L10 FePt (P4/mmm): theory against experiment

Net moment: calculated: LAK 1.825 μB/atom; HSE12s 1.891 μB/atom; LDA (VWN) 1.57 μB/atom; HSE03 1.801 μB/atom; GGA-PBE 1.636 μB/atom; SCAN+rVV10 1.74 μB/atom; rSCAN 1.771 μB/atom; v2-sregTM 1.641 μB/atom; B3LYP 1.81 μB/atom; LDA 1.554 μB/atom; vdW-DF2 1.647 μB/atom; r²SCAN+SOC 1.762 μB/atom; r²SCAN 1.779 μB/atom; r²SCAN+rVV10 1.767 μB/atom | lab: 1.7 μB/atom
Formation energy: calculated: LDA -0.15 eV/atom; PET-OMat-S (machine-learned potential) -0.237 eV/atom; RPBE -0.263 eV/atom; SCAN -0.473 eV/atom; GGA-PBEsol -0.204 eV/atom; GGA-PBE -0.231 eV/atom; r²SCAN+D4 -0.334 eV/atom; r²SCAN -0.341 eV/atom; BEEF-vdW, with its ensemble's spread -0.245 eV/atom; HSE06 -0.536 eV/atom; LAK -0.38 eV/atom; r²SCAN-L -0.225 eV/atom; r²SCAN+D3 -0.33 eV/atom; MACE-MPA-0 (a learned potential that was trained on PBE), at its own relaxed structure and not DFT's -0.235 eV/atom | lab: -45.9 kJ/mol, or -0.238 eV per atom (formation enthalpy)
Lattice constant c: calculated: HSE06 3.749 Å; r²SCAN+D3 3.71 Å; B3LYP 3.791 Å; revPBE+D3 3.624 Å; optB86b-vdW 3.648 Å; r²SCAN 3.728 Å; LDA 3.598 Å; optB88-vdW 3.758 Å; GGA-PBEsol 3.717 Å; BEEF-vdW 3.776 Å; HSE06+D3 3.7 Å; PBE0 3.749 Å; BLYP 3.826 Å; GGA-PBE 3.767 Å | lab: 3.722 Å (ordered FePt, small tetragonal cell); 3.7 Å; 3.72 Å (tetragonal, primitive tetragonal cell, X-ray powder diffraction)
Lattice constant a: calculated: PBE+D3 2.727 Å; B3LYP 2.788 Å; vdW-DF-cx 2.723 Å; LAK 2.783 Å; BLYP 2.78 Å; r²SCAN 2.73 Å; LDA 2.66 Å; BEEF-vdW 2.754 Å; revPBE+D3 2.717 Å; GGA-PBE 2.726 Å; GGA-PBEsol 2.686 Å; HSE06 2.758 Å; PBE0 2.76 Å; HSE06+D3 2.713 Å | lab: 2.719 Å (ordered FePt, small tetragonal cell); 2.724 Å (diffraction)
Volume: calculated: vdW-DF2 15.31 Å³/atom; PET-OMATPES (a learned potential that was trained on r²SCAN), at its own relaxed structure and not DFT's 13.91 Å³/atom; HISS 14.66 Å³/atom; MS-PBEl 13.66 Å³/atom; LAK 14.49 Å³/atom; r²SCAN0 14.26 Å³/atom; optB86b-vdW 13.66 Å³/atom; r²SCAN-L 14.03 Å³/atom; PBE+rVV10L 13.84 Å³/atom; GGA-PBEsol 13.41 Å³/atom; r²SCAN 13.91 Å³/atom; LDA 13 Å³/atom; PBE0 14.28 Å³/atom; GGA-PBE 13.99 Å³/atom | lab: 13.70 Å³/atom (diffraction); 13.80 Å³/atom (diffraction)